Computed values

Calculations on MnFe2Zn (space group P4/mmm, tetragonal) with DFT (PBEsol) yield a V/N of 11 Å3/atom.

Calculations on V3CrAl (space group C2/m, monoclinic) with r2SCAN meta-GGA yield a ħω_p of 2.45 eV, a vF,rms of 1.72 ×10⁵ m/s, a product of resistivity and mean free path of 15.7 ×10⁻¹⁶ Ω m², a lowest plasma frequency ωp of 1.34 eV, a largest intraband plasma frequency of 3.77 eV and a ρλ along the most favorable axis of 7.13 ×10⁻¹⁶ Ω m².

With r2SCAN meta-GGA, we obtain for a (010)-oriented La3InS6 surface (space group P2_12_12, orthorhombic) (top layer a half-occupied layer of In, then S) an occupied surface-state energy referenced to the valence band top of 0.34 eV and an isotropic surface stress f (tensile positive) of -0.8 N/m.

With r2SCAN with HSE06 band edges, we obtain for Be on B's site in Sr3(BO3)P (space group P63/mmc) (remark: further charges may be stable) a no-phonon line energy for electron trapping by the defect in charge state 0 of 2.48 eV.

Calculations on holes in the valence band of Rb2Bi2(SeO3)3F2 (space group Cm, monoclinic) with HSE06+SOC yield a thermoelectric power (TEP) at 900 K with doping of 1e+18 per cubic centimetre of 735 uV/K, a thermoelectric power (TEP) at 900 K with doping of 1e+19 per cubic centimetre of 537 uV/K, a thermoelectric power (TEP) at 900 K with doping of 1e+20 per cubic centimetre of 338 uV/K and a thermoelectric power (TEP) at 900 K with doping of 1e+21 per cubic centimetre of 135 uV/K.

With r2SCAN+U, we obtain for FeTe2O5 (space group Pna21) a net magnetization of 0.0 μ_B/atom.

Calculations on UOs2 (space group P6_3/mmc, hexagonal) with r2SCAN meta-GGA yield a mean net atomic charge of U from Bader analysis of 1.39 e and a mean net atomic charge of Os from Bader analysis of -0.70 e.

With r2SCAN meta-GGA, we obtain for Ti3FePd2Al3 (space group P-62m, hexagonal) a n(Al 3p) per atom summed over filled states of 2.5 and a DOS-weighted average of E − EF over occupied Al 3p states of -3.30 eV.

With DFT-LDA, we obtain for MnNi3Ga2 (space group P-3m1, trigonal) (ε_biax = +0.75% in the (0001) plane) a net magnetization of 0.6 μ_B/atom.

Calculations on BaPd6Sb4 (space group P-6m2) with r2SCAN meta-GGA yield a mean Bader basin volume V_Bader of Ba of 24.5 Å^3, a mean Bader basin volume V_Bader of Pd of 18.9 Å^3 and a mean Bader basin volume V_Bader of Sb of 21.4 Å^3.

With DFT-LDA, we obtain for KRh6As4 (space group P-6m2, hexagonal) a rigidity modulus of 76 GPa and a Young's modulus of elasticity of 201 GPa.

With Boltzmann equation in PET-OMat, on a structure that the potential relaxed and DFT didn't, we obtain for molybdenum(IV) fluoride (space group Fdd2, orthorhombic) (temperature: 300) a fractional contribution of the wave-like channel to κph at T = 300 K from the BTE using a machine-learning potential (MLP) of 7.03 %, a four-phonon scattering rate normalized to the total rate for heat-carrying phonons at 300 K (BTE with MLP force constants) of 22.8 %, a phonon mean-free-path at a normalised accumulated thermal conductivity of 0.5 at 300 K (Peierls–Boltzmann equation, ML interatomic potential) of 19.2 nm, a lattice thermal conductivity along the a axis at 300 K from the Boltzmann transport equation with a machine learning interatomic potential of 3.62 W/m-K, a κph,b (300 K, MLIP + BTE) of 3.58 W/m-K and a c-axis κ_lat at 300 K from Boltzmann transport with a machine-learned force field of 1.55 W/m-K.

Calculations on Fe3Pd6Cu2 (space group C2/m, monoclinic) with r2SCAN meta-GGA yield a mean net atomic charge of Fe from Bader analysis of 0.65 e, a mean net atomic charge of Pd from Bader analysis of -0.37 e and a mean net atomic charge of Cu from Bader analysis of 0.12 e.

With r2SCAN meta-GGA, we obtain for a (100)-oriented CsBe4(BO3)3 surface (space group Pnma, orthorhombic) a VBM depth below vacuum of 6.2 eV.

Calculations on an Y interstitial in yttrium oxytelluride (space group I4/mmm, tetragonal) with HSE06 hybrid DFT (remark: further charges may be stable) yield an ε(3+/2+) − Ev of 0.78 eV, an Ec − ε(3+/2+) of 0.87 eV, an ε(2+/1+) − Ev of 1.25 eV and an Ec − ε(2+/1+) of 0.41 eV.

Calculations on Al as a dilute alloying solute in rock salt tantalum(IV) carbide with r2SCAN meta-GGA (remark: it replaces Ta) yield an enthalpy of dissolution per solute atom at saturation of 0.48 eV and a misfit volume ΔV of -2.8 Å³ per solute atom.

With r2SCAN+U, we obtain for Pb2CoMnO6 (space group R3) a net magnetization of 0.6 μ_B/atom.

Calculations on C10H10Cl2HgN6O2 (space group P-1, triclinic) with r2SCAN+rVV10 yield a hole effective mass at 4° from the normal to the bc plane of 0.87 m_e and an effective hole mass along a direction 6 degrees from the crystallographic b axis of 17 m_e.

As measured, unstrained SeO2 (P42/mbc) has a volume of 14.75 Å³/atom (286 K, diffraction). Calculations on SeO2 (space group P42/mbc) (-1% biaxial strain in the (001) plane) with rVV10 yield a V/N of 15 Å3/atom.

With PET-OMAD-S (machine-learned potential), we obtain for Ca3Cd2Cu2As4 (space group P-3m1, trigonal) a V/N of 21 Å3/atom.

With r2SCAN meta-GGA, we obtain for Ni14PtZn (space group Amm2, orthorhombic) a computed SOC-corrected band gap of 0.00 eV.

Calculations on AlCrTaO6 (space group P4_2nm, tetragonal) with r2SCAN meta-GGA yield a computed bandgap of 0.2 eV.

With r2SCAN meta-GGA, we obtain for amorphous SiO2 with an Al3Mg metal gate (remark: a learned potential made the glass) an effective work function of the metal on the dielectric of 3.465 eV, a Φm of the separated electrode of 3.654 eV and an unrelaxed W_sep of 1.239 J/m2.

Calculations on CaY2AgAu2Al3 (space group Amm2, orthorhombic) with r2SCAN meta-GGA yield a Fermi-level density of states g(EF) in the presence of SOC of 0.50 per eV per atom.

With r2SCAN+rVV10, we obtain for Sr2CaS3 (space group P-3m1) (at 300 K) a lattice contribution to the thermal conductivity of 8.3 W/m-K, a lattice thermal conductivity κ_pure of isotopically pure material of 8.5 W/m-K, a polycrystalline lattice thermal conductivity (100 nm grain size) of 5.2 W/m-K, a phonon thermal diffusivity of 5.5 mm²/s, a volumetric heat capacity at constant volume of 1.51 MJ/(m³ K) and a mode-heat-capacity-weighted average anharmonic linewidth as a percentage of frequency of 0.89.

Calculations on SrO3 (space group Aea2) with HSE06 hybrid DFT yield a computed bandgap of 4.5 eV.

With r2SCAN meta-GGA, we obtain for Ta2NbMo3 (space group P4/mmm, tetragonal) a hyperbolic spectral bandwidth Δ(ħω) of 0.00 eV and an average interband contribution to Im(ε) in the 800–2500 nm range of 31.

With r2SCAN+rVV10, we obtain for a tetragonal Ba4Sb2O(001)/monoclinic Ba2ZnO3(001) stack a work of separation W_sep of 0.92 J/m2, a shortest nearest-neighbor distance across the interface of 2.43 Å and an interface dipole (ID) of 1.26 eV.

With r2SCAN+rVV10, we obtain for a cubic MgS(100)/rhombohedral double perovskite Ba2BiSbO6(01-12) stack a shortest nearest-neighbor distance across the interface of 1.94 Å.

Calculations on CrTa2F12 (space group P-1) with r2SCAN+U+rVV10 and HSE06 yield a maximum polar-mode LO frequency ωLO of 742 cm^-1.

Calculations on Si0.5Ge0.5/Si0.09375Ge0.90625 on Si0.90625Ge0.09375(001) with HSE06+SOC yield a conduction band offset (Si0.09375Ge0.90625 relative to Si0.5Ge0.5) of 0.164 eV, a valence band offset (Si0.5Ge0.5 relative to Si0.09375Ge0.90625) of -0.432 eV, a computed bandgap of Si0.5Ge0.5 of 0.826 eV and a computed bandgap of Si0.09375Ge0.90625 of 0.558 eV.

With rMS-RPBEl, we obtain for Sc6Bi2SbS3 (space group C2/m, monoclinic) a V/N of 22 Å3/atom.